Simulation summary

According to HSE06, HfZrIr4Ga2 (Cmmm) has a theoretical band gap of 0.0 eV. According to r2SCAN, Zn3LiK2F12 (R-3m) has a μ_Zn of 0.29 μ_B. According to r2SCAN+SOC, ordered W0.6Mo0.4C (P-6m2) has an average volume per atom of 10 Å³/atom. According to HSE06 + SOC, holes in ScO2 (C2/m) has a maximum power factor per unit relaxation time (PF/τ) at room temperature of 19 ×10¹⁰ W/(m K² s), a maximum power factor per unit relaxation time (PF/τ) at 600 K of 45 ×10¹⁰ W/(m K² s) and a maximum power factor per unit relaxation time (PF/τ) at 900 K of 63 ×10¹⁰ W/(m K² s). At the r2SCAN+U level, Cs2TlWF6 (Fm-3m) shows an energy above hull (E_hull) of 29 meV atom⁻¹ and a calculated density of 6.07 g/cc. At the r2SCAN+rVV10 and r2SCAN level, ε-indium(II) selenide shows a most intense Raman peak of 114 cm⁻¹, an area % of the strongest Raman peak of 90, a Raman efficiency dS/dΩ of the most intense line of 11000 ×10⁻⁹ per cm per sr, a combined scattering efficiency of all Raman-active modes of 12000 ×10⁻⁹ per cm per sr and a mean optical dielectric constant of 7.23. In experiments on InSe (layered, R3m), the electronic permittivity is 7 (along c, reflectivity). According to r2SCAN, DyPt2Ge2 (P4/nmm) has an incompressibility of 145 GPa. At the r2SCAN+rVV10 with HSE06 band edges level, Mn substituting for Al (MnAl) in AlAgTeSe (I212121) (defect formation energy minimized over growth conditions) (remark: further charges may be stable) shows a defect formation energy of the -1 charge state for E_F at the valence band edge of 1.44 eV. According to r2SCAN + SOC, electrons as charge carriers in thulium(III) formate (Tm(HCO2)3) (R3m) has an absolute Seebeck coefficient S(T = 900 K) at doping level N = 1e+18 cm⁻³ of -733 μV/K, an absolute Seebeck coefficient S(T = 900 K) at doping level N = 1e+19 cm⁻³ of -535 μV/K, an absolute Seebeck coefficient S(T = 900 K) at doping level N = 1e+20 cm⁻³ of -339 μV/K and an absolute Seebeck coefficient S(T = 900 K) at doping level N = 1e+21 cm⁻³ of -158 μV/K. According to r2SCAN, La2PdN (Cmcm) has an incompressibility of 85 GPa. According to HSE06, the GaLa5Se4 (100) surface (I4/m) (19.2 Å thick) has an electron work function of 2.5 eV. At the r2SCAN level, CoNiZnAl (P4mm) shows an electric field gradient V_zz at Co of 1.50 ×10²¹ V/m², an EFG asymmetry (Co) of 0.00, an absolute value of eQV_zz/h at the cobalt nucleus of 15.3 MHz, a Co NQR frequency ν_NQR (highest line) of 3.27 MHz, an electric field gradient V_zz at Ni of -0.11 ×10²¹ V/m² and an EFG asymmetry (Ni) of 0.00. According to PET-OMat-S (machine-learned potential), ZnPtAgTa (I-4m2) has a Voigt–Reuss–Hill shear modulus of 25.27 GPa, an E_Hill of 72.22 GPa, an elastic stiffness constant C11 of 224.7 GPa, an elastic stiffness constant C12 of 112.8 GPa, an elastic stiffness constant C13 of 172.2 GPa and an elastic stiffness constant C33 of 180.6 GPa. According to r2SCAN, Ag3Au12In (P-6m2) has an unscreened plasma energy of the conduction electrons of 6.81 eV, a plasmonic figure of merit −ε′/ε″ at 633 nm of 2.8, a solar absorptivity of the opaque material of 20 %, a daylight transmittance of a 10 nm film of 49 %, a hyperbolic spectral bandwidth Δ(ħω) of 0.00 eV and an interband ε_2 averaged over 800–2500 nm of 30. At the r2SCAN level, ordered Nb7W0.5Mo0.5 (Cmmm) shows an ε_2^inter(3 eV) of 19 and an ε_2^inter(5 eV) of 23. According to PBEsol, SnTi3 (Pm-3m) has a min. optical phonon freq. at Γ (imag. as negative) of 165.0 cm⁻¹. At the r2SCAN+rVV10 with HSE06 band edges level, Pbcn MgNb2O6(100) on Pna21 CdP2(100) shows a band offset VBM(MgNb2O6) − VBM(CdP2) of -3.33 eV and a band offset CBM(MgNb2O6) − CBM(CdP2) of -0.268 eV. According to r2SCAN, LuNaP2S6 (P-1) has a theoretical smallest valence-to-conduction band separation at the same k-point of 2.96 eV. At the r2SCAN+U level, NiInTeO6 (P42nm) shows an elastic tensor component C11 of 206 GPa, an elastic tensor component C12 of 148 GPa, an elastic tensor component C13 of 109 GPa, an elastic tensor component C33 of 359 GPa, an elastic tensor component C44 of 16.1 GPa and an elastic tensor component C66 of 133 GPa. At the HSE06 level, PtMn2Ba4O10 (Cmce) shows a highest Mn on-site moment magnitude within atom-centered spheres of 2.50 μ_B. At the r2SCAN+rVV10 level, InVRu2 (Fm-3m) (temperature: 300) shows a 4ph scattering rate Γ_4ph normalised by the total rate for heat-carrying modes at room temperature (BTE with r2SCAN force constants) of 4.0 %, a phonon mean free path at 50% cumulative lattice thermal conductivity at room temperature (BTE, r2SCAN) of 32.7 nm and an increase in lattice thermal conductivity on isotopic purification at room temperature (dispersion-corrected r2SCAN) of 3.6 %. At the r2SCAN level, PaPuGa6 (P-6m2) shows a real part of the relative permittivity at 633 nm of -1.1 and an imaginary permittivity ε″ at 633 nm of 28. According to r2SCAN, Cu2RhLa2 (C2/m) has a L* (CIELAB colour) of 77, a CIE a* of 0.00, a b* coordinate in CIELAB colour space of 4 and a CIELAB chroma C* of 4. According to r2SCAN, Co2GdSi2 (I4/mmm) has an incompressibility of 151 GPa.